Computed values

Ag$_{3}$TaSe$_{4}$ [P$\bar{4}$3m] was studied in r²SCAN+rVV10 and r²SCAN, where its largest longitudinal e equals 0.07 C/m², its largest longitudinal d equals 6.0 pC/N, its largest shear d equals 10.5 pC/N, its size of hydrostatic d equals 0.0 pC/N, its largest longitudinal g equals 122 mV m/N and its largest thickness coupling k2 equals 0.3 %.
CuIn$_{2}$F$_{8}$ [C2/m] was studied in r²SCAN+U, where its net moment equals 0.00 μB/atom.
NaCl-type ytterbium monosulfide was studied in r2SCAN meta-GGA, where its volume equals 21.8 Å³/atom. In experiments on it, the volume is 22.87 Å³/atom (diffraction).
MgPt$_{4}$ [I4/m] was studied in r2SCAN meta-GGA, where its mean Bader basin volume (Mg) equals 5.0 Å³ and its mean Bader basin volume (Pt) equals 17.9 Å³.
Within WC, AgCa2CuF2Te2 [P-4m2] (remark: doubtful: it includes the strain energy of another functional's geometry) is found to have an energy of mixing from CaCuTeF and CaAgTeF in the P4/nmm structure of 20.43 meV/atom.
W substituting for Ti (site 2 of 2) in Ti2Ir2Co2ZnGa [P-4m2] (1 in 8) was studied in r2SCAN meta-GGA, where its lattice constant a equals 4.243 Å, its lattice constant c equals 5.990 Å, its mean distance from the doped site to its 8 nearest neighbours equals 2.576 Å and its change in volume per atom equals 0.660 %.
RuRh$_{2}$Pt$_{2}$ [Immm] was studied in r2SCAN meta-GGA, where its permittivity at 633 nm (ε1) equals -33 and its permittivity at 633 nm (ε2) equals 31.
Within r2SCAN meta-GGA, LaRh$_{2}$GaGe [I4mm] is found to have a field gradient Vzz (La) of -11.7 ×10²¹ V/m², a field gradient's asymmetry (La) of 0.00, a quadrupole coupling size (La) of 58.5 MHz, a highest NQR line (La) of 12.5 MHz, a field gradient Vzz (Rh) of 0.69 ×10²¹ V/m² and a field gradient's asymmetry (Rh) of 0.96.
Within r2SCAN meta-GGA, Hf$_{2}$Pd$_{3}$Pt$_{3}$ [Pmmm] is found to have an elastic constant (C11) of 336 GPa, an elastic constant (C12) of 161 GPa, an elastic constant (C13) of 176 GPa, an elastic constant (C22) of 332 GPa, an elastic constant (C23) of 167 GPa and an elastic constant (C33) of 335 GPa.
Within r2SCAN meta-GGA, CsIO$_{3}$ (cesium iodate) [R3m] is found to have a vibrational free energy (50 K) of 50 meV/atom, a vibrational free energy (100 K) of 45 meV/atom, a vibrational free energy (200 K) of 24 meV/atom, a vibrational free energy (298 K) of -6 meV/atom, a vibrational free energy (600 K) of -134 meV/atom and a vibrational free energy (1000 K) of -362 meV/atom.
Within r²SCAN+U, Ni3MnCr2(PO4)6 [R3] is found to have a field gradient Vzz (Mn) of 1.25 ×10²¹ V/m², a field gradient's asymmetry (Mn) of 0.00, a quadrupole coupling size (Mn) of 9.96 MHz and a highest NQR line (Mn) of 2.99 MHz.
Within r2SCAN meta-GGA, La3CoAl [C2/m] is found to have a volume of 27.6 Å³/atom.
a pentavanadium trisilicide (100) [I4/mcm]/magnesium fluoride (100) [P4$_{2}$/mnm] junction was studied in r²SCAN+rVV10, where its shortest distance across equals 2.06 Å and its interface dipole equals -0.50 eV.
Within r2SCAN meta-GGA, DyPtSn [P$\bar{6}$2m] is found to have an absorption of a small sphere in water (400 to 700 nm) of 12 μm²/μm³ and an absorption of a small sphere in water (700 to 1350 nm) of 3.0 μm²/μm³.
Within HSE03, Ba$_{2}$As [I4/mmm] (+3% biaxial strain in the (100) plane, other dimensions held) is found to have a lowest optical phonon at the zone centre (negative if imaginary) of -44.68 cm⁻¹.
Within HSE06 + SOC, electron carriers in BaZr$_{2}$F$_{10}$ [C2/c] is found to have a Seebeck coefficient at 600 K (doping 1e+18 per cm³) of -735 μV/K, a Seebeck coefficient at 600 K (doping 1e+19 per cm³) of -537 μV/K, a Seebeck coefficient at 600 K (doping 1e+20 per cm³) of -338 μV/K and a Seebeck coefficient at 600 K (doping 1e+21 per cm³) of -143 μV/K.
Gd$_{2}$W$_{3}$O$_{12}$ (gadolinium tungstate) [Pbcn] was studied in r2SCAN meta-GGA, where its field gradient Vzz (Gd) equals 4.31 ×10²¹ V/m², its field gradient's asymmetry (Gd) equals 0.28, its quadrupole coupling size (Gd) equals 132 MHz and its highest NQR line (Gd) equals 67.0 MHz.
Al0.5625Ga0.4375As/AlAs0.75P0.25 on GaAs(001) was studied in HSE06 + SOC, where its electron barrier from the first layer into the second equals -0.359 eV, its hole barrier from the first layer into the second equals 0.343 eV, its theoretical first layer's gap equals 1.96 eV and its theoretical second layer's gap equals 1.94 eV.
HfNiAl2 [P4/mmm] was studied in r2SCAN meta-GGA, where its states at the Fermi level equals 0.38 per eV per atom.
Interstitial Cu in CaMgO2 [Pmmn] was studied in the study of a defect (r²SCAN, against HSE06's band edges), where its defect's formation energy in mid-gap, under the growth that favours it equals 4.09 eV and its mid-gap cost of interstitial Cu from its element equals 4.09 eV.
WCo$_{2}$B$_{4}$ [Immm] was studied in r2SCAN meta-GGA, where its unscreened plasma energy of free electrons equals 4.04 eV, its least unscreened plasma energy over polarisations equals 3.36 eV, its sunlight absorbed by an opaque piece equals 43 %, its daylight through a 10 nm film equals 19 %, its width of hyperbolic range equals 0.00 eV and its mean interband ε2 from 800 to 2500 nm equals 33.
Within r²SCAN and r²SCAN+rVV10, MgHgSe$_{2}$ [Cm] (remark: signs depend on the cell's orientation) is found to have a Pockels coefficient (r11) of 9.39 pm/V, a Pockels coefficient (r42) of -8.59 pm/V, a Pockels coefficient (r23) of -5.72 pm/V, a Pockels coefficient (r31) of -4.72 pm/V, a Pockels coefficient (r62) of -4.58 pm/V and a Pockels coefficient (r21) of -4.15 pm/V.
Within BEEF-vdW, MgHfPtZn [F-43m] is found to have a volume of 17.4 Å³/atom.
RbMn(CO3)2 [P-1] was studied in r²SCAN+U, where its mean electron mass equals 15.00 m_e.
La$_{7}$Co$_{2}$In$_{2}$ [Cmmm] was studied in r2SCAN meta-GGA, where its electrons per atom (filled shells, In 5s) equals 1.2, its band centre from the Fermi level (filled shells, In 5s) equals -5.38 eV, its electrons per atom (filled shells, In 5p) equals 2.2 and its band centre from the Fermi level (filled shells, In 5p) equals -1.37 eV.
CsBrO$_{4}$ (cesium perbromate) [I4$_{1}$/amd] was studied in r2SCAN meta-GGA, where its electron density of states mass equals 0.70 m_e, its effective density of conduction states at 300 K equals 1.5e+19 per cm³, its distance to the next conduction band equals 0.45 eV, its hole mass equals 6.6 m_e, its hole density of states mass equals 9.8 m_e and its effective density of valence states at 300 K equals 7.7e+20 per cm³.
Within r²SCAN shifted to the HSE06 gap, Hf$_{2}$SnF$_{11}$ [Ibam] is found to have a theoretical onset above band gap of 0.05 eV, an onset of direct absorption at 10 per μm of 1.63 eV, a direct absorption at 589 nm of 0.00 per μm and an efficiency of an ideal solar cell 0.5 μm thick by direct absorption of 11.3 %.
Within r²SCAN+U and HSE06, CaMnTeO$_{6}$ [P312] is found to have a static permittivity of 10.4.
La2MnCd2P4 [P21/m] was studied in r2SCAN meta-GGA, where its largest atomic moment equals 3.92 μB, its magnetisation equals 0.00 T, its size of the spin polarisation at Fermi level equals 95 % and its lead of parallel spins over the best other order equals -175 meV per magnetic atom.
Within r2SCAN meta-GGA, Ni$_{9}$PtGe$_{2}$ [P4/mmm] is found to have a site moments (Pt) of 0.34 μB.
Within r²SCAN+rVV10 with HSE06 band edges, Nd on Cu's site in Cu2MgSnTe4 [I-4] (site 2c at 0 0.5 0.25) (remark: further charges may be stable; 4f levels left out) is found to have a transition level above valence band (+2/+1) of 0.36 eV, a transition level below conduction band (+2/+1) of 0.35 eV, a transition level above valence band (+1/0) of 0.39 eV and a transition level below conduction band (+1/0) of 0.32 eV.
Within GGA-PBEsol, Ti$_{5}$VC$_{3}$N$_{3}$ [P3m1] is found to have a bulk modulus of 292 GPa.